With r²SCAN-L, we obtain for SnPt2S3Se3 (Cm) (remark: doubtful: it includes the strain energy of another functional's geometry) a heat of formation of -0.45 eV atom⁻¹.
With HSE06, we obtain for the cesium lithium manganese sulfide CsLiMnS2 (I-4m2) a calculated smallest direct gap of 3.93 eV.
With HSE06, we obtain for Y3ZrS6 (R-3) a calculated smallest direct gap of 0.63 eV.
Calculations on half-Heusler UNiSn with r²SCAN yield a magnetic moment per atom of 0.00 μB per atom.
With SCAN, we obtain for the erbium bismuth tungsten oxide ErBiW2O9 (Pnma) a cell volume per atom of 13.5 Å³/atom. Measurements on it find a volume of 13.79 Å³/atom (293 K, diffraction).
With r²SCAN shifted to the HSE06 gap, we obtain for Cu2MgSiSe2S2 (Fmm2) a RI at 589 nm (along a) of 2.59, a refractive index n along [010] at λ = 589 nm of 2.67 and a n (E ∥ c, λ = 589 nm) of 2.73.
Calculations on n-type carriers in pyrite-type iron diselenide with HSE06 + spin-orbit coupling yield a maximum S²σ/τ at room temperature of 2.6 ×10¹⁰ W/(m K² s), a maximum S²σ/τ at 600 K of 7.2 ×10¹⁰ W/(m K² s) and a maximum S²σ/τ at 900 K of 13 ×10¹⁰ W/(m K² s).
With HSE06 + spin-orbit coupling, we obtain for the hafnium zirconium palladium arsenide HfZr2Pd4As4 (Pm) an intrinsic thermopower along the most conductive direction at room temperature of -4 uV/K, an intrinsic thermopower along the most conductive direction at 600 K of 0 uV/K, an intrinsic thermopower along the most conductive direction at 900 K of 10 uV/K, a Seebeck coeff. (intrinsic, 2nd most conductive direction, 300 K) of -2 uV/K, a Seebeck coeff. (intrinsic, 2nd most conductive direction, 600 K) of -2 uV/K and a Seebeck coeff. (intrinsic, 2nd most conductive direction, 900 K) of -5 uV/K.
With r²SCAN+rVV10, we obtain for the scandium molybdenum oxide ScMo2O6 (P21/c) a magnetic moment per atom of 0.00 μB per atom.
Calculations on the bismuth nickel selenide BiNiSe (P3m1) with r²SCAN+rVV10 yield a colour parameter L* of 82, a CIELAB red-green coordinate a* of -5, a b* coordinate in CIELAB colour space of 2 and a CIE 1976 a,b chroma of 6.
Calculations on intermetallic Ca3Ni3Ga8 (Immm) with r²SCAN yield an average volume of calcium atoms by Bader partitioning of 13.4 Å³, an average volume of nickel atoms by Bader partitioning of 16.2 Å³ and an average volume of gallium atoms by Bader partitioning of 19.5 Å³.
With r²SCAN+rVV10, we obtain for the (111) surface of potassium silver telluride KAg2Te2 (P21/m) a surface energy γ of 0.43 J/m².
With r²SCAN, we obtain for Ca2MgZn3Ge4 (P-4m2) an electronic DOS at the Fermi energy of 0.20 per eV per atom.
Calculations on B1 yttrium nitride (-1.6% equibiaxial strain in (110)) with r²SCAN yield a min. optical phonon freq. at Γ (imag. as negative) of 193.4 cm-1.
Calculations on CsTlSeO4 (I-4) with r²SCAN+rVV10 yield an E_hull of 107 meV per atom, a crystal binding energy relative to isolated atoms of 3.63 eV atom⁻¹, a calculated density of 4.20 g/cm^3 and a ΔEf with SOC of -1.143 eV atom⁻¹.
With r²SCAN+U, we obtain for manganese(III) arsenate (Cc) a heat of formation of -1.62 eV atom⁻¹.